[r2SCAN] InGaNAs (Pmc21): average volume per atom = 18.7 Å^3/atom
[MS-PBEl] Ag2CdSiSe4 (Pmn21): me* = 0.12 m₀
[B3LYP] gallium nitride (GaN): formation energy = -0.49 eV per atom; vs experiment: formation enthalpy -100 kJ/mol
[r²SCAN+rVV10] Cs2Pd2UTe4 (C2/m): Fermi-level density of states = 0.35 per eV per atom
[r2SCAN] Na2Cu2Si4O11·2H2O (P-1) (remark: has imaginary modes): most imaginary phonon frequency = -90 cm-1, upper limit of the phonon spectrum = 3821 cm-1, zone-center wavenumber νLO of the highest longitudinal mode = 3821 cm-1
[r²SCAN+rVV10] NbRu(110) deposited on indium fluoride (0001) (remark: this method failed a lab check: work of separation): interface separation energy = 1.87 J/m²
[r2SCAN] Cs5OsO6 (C2/m), Os-189 Mossbauer data: Os isomer shift relative to a ¹⁸⁹Ir source = -1.61 mm/s
[LDA] TlSnGaF6 (P3): directional harmonic mean hole mass ⟨1/mh*⟩⁻¹ = 1.911 m₀
[r2SCAN] Cu3Zn2Al2 (R-3m): imaginary part of the dielectric constant due to interband transitions at 0.5 eV = 61, imaginary part of the dielectric constant due to interband transitions at 0.75 eV = 30, imaginary part of the dielectric constant due to interband transitions at 1 eV = 15, imaginary part of the dielectric constant due to interband transitions at 1.25 eV = 7.7, imaginary part of the dielectric constant due to interband transitions at 1.5 eV = 5.3, imaginary part of the dielectric constant due to interband transitions at 2 eV = 9.8
[r2SCAN] Nb6WIn (Pm-3): principal component of the electric field gradient at the niobium site = 12.5 ×10²¹ V/m², asymmetry parameter of the electric field gradient at Nb = 0.93, modulus of the niobium nuclear quadrupole coupling e²Qq/h = 96.6 MHz, highest zero-field quadrupole resonance frequency of the Nb nuclei = 14.9 MHz, principal component of the electric field gradient at the tungsten site = 0.00 ×10²¹ V/m², principal component of the electric field gradient at the indium site = 0.00 ×10²¹ V/m²
[r²SCAN+rVV10] B0.74N0.26 glass (2.911 g/cc) (remark: a learned potential made the glass; this method failed its lab check; its conductivities tend to be low): Allen-Feldman thermal conductivity at 600 K = 2.92 W/m·K
[r²SCAN+U] CoPt3O6 (Cmmm), at 600 K: lattice component of thermal conductivity (κl) = 13 W/m·K, lattice thermal conductivity κ_pure of isotopically pure material = 13 W/m·K, lattice contribution to the thermal conductivity with 100 nm grains = 8.1 W/m·K, phonon thermal diffusivity = 3.9 mm²/s, constant-volume heat capacity = 3.38 MJ/(m³ K), anharmonic phonon line width in % of frequency (heat-capacity-weighted average) = 2.1
[r²SCAN+rVV10 with HSE06 band edges] hafnium disulfide monolayer contacted by palladium ditelluride (remark: this method failed a lab check: a barrier's change between two contacts, against spectra): electron injection barrier = 0.289 eV, hole injection barrier = 1.764 eV
[PBEsol] TaIrRhIn (I-4m2), on the lattice of ZrIrRhIn: calculated energy gap = 0.00 eV
[PBEsol] W6O15N (Pm): compression modulus = 237 GPa
[PBEsol] Co2Rh4Ni5 (P-1): mean interatomic distance between cobalt and its 12 nearest neighbouring atoms = 2.533 Å
[r2SCAN] TiMnRhPt (F-43m): reflectance at 450 nm = 50 %, reflectance at 550 nm = 52 %, reflectance at 633 nm = 48 %, reflectance at 650 nm = 49 %
[r²SCAN with HSE06 band edges] potassium deposited on InGaP2(110) (remark: this method failed a lab check: a barrier's change between two contacts on one III–V crystal; this method failed a lab check: a barrier's change between two nitrides or other such compounds on Si or Ge): electron injection barrier = 0.85 eV, hole injection barrier = 0.88 eV
[r²SCAN+rVV10] beryllium sulfide (110) deposited on YAG(110): smallest cross-interface atomic separation = 1.56 Å
[r2SCAN] praseodymium oxyselenide (Pr2O2Se) (P-3m1), (10-10) face, terminated by half a layer of Se over PrO, from the bulk band edges (remark: 4f levels left out): VBM depth below vacuum = 5.65 eV
[PET-OMat-S+D3(BJ) (machine-learned potential)] AgI (P63mc), neutral Ag vacancy (site 2 of 2), 32-atom cell, I-rich: formation energy E_f = -0.46 eV
[r²SCAN and r²SCAN+rVV10] Mg2P2Se6 (C2/m): high-frequency dielectric constant ε∞ = 5.94, ionic contribution to the dielectric constant = 2.55, refractive index (RI) = 2.44, birefringence Δn = 0.472, sub-bandgap reflectance = 0.175, electronic polarizability volume = 35.8 Å³ per formula unit
[HSE06] Cs2HoLuS4 (P-3m1) (remark: 4f levels left out): calculated lowest direct bandgap = 3.81 eV
[r2SCAN] LaAg7Al5 (Imm2): principal component of the electric field gradient at the lanthanum site = 2.42 ×10²¹ V/m², asymmetry parameter of the electric field gradient at La = 0.22, modulus of the lanthanum nuclear quadrupole coupling e²Qq/h = 12.1 MHz, highest zero-field quadrupole resonance frequency of the La nuclei = 2.57 MHz
[HSE06, on the structure from r²SCAN] gadolinium tungstate (Gd2W3O12) (Pbcn): high-frequency dielectric constant ε∞ = 2.59
[r2SCAN] MnFeB8 (P2/m): compression modulus = 283 GPa
[r2SCAN] Ca4SnSe2S3 (R-3m), (0001) surface (remark: may be polar): surface energy per unit area = 1.62 J/m²
[r2SCAN] CsPd2F5 (Imma): mean Cs on-site force constant = 33 N/m, mean Pd on-site force constant = 300 N/m, mean F on-site force constant = 111 N/m
[SOGGA11] Sc3AlN4 (Pm-3m), at 20 GPa: calculated energy gap = 0.41 eV
[r2SCAN] V3C2 (R-3c): imaginary part of the dielectric constant due to interband transitions at 0.5 eV = 50, imaginary part of the dielectric constant due to interband transitions at 0.75 eV = 50, imaginary part of the dielectric constant due to interband transitions at 1 eV = 44, imaginary part of the dielectric constant due to interband transitions at 1.25 eV = 40, imaginary part of the dielectric constant due to interband transitions at 1.5 eV = 32, imaginary part of the dielectric constant due to interband transitions at 2 eV = 24
[r²SCAN+U] BiMnO4 (I41md): modulus of the bismuth nuclear quadrupole coupling e²Qq/h = 200 MHz, highest zero-field quadrupole resonance frequency of the Bi nuclei = 33.4 MHz
[r2SCAN] HfTi3As2P2 (P3m1): lightness (L*) = 75, CIE 1976 a* coordinate = 2, colour coordinate b* = 3, CIELAB chroma C* = 3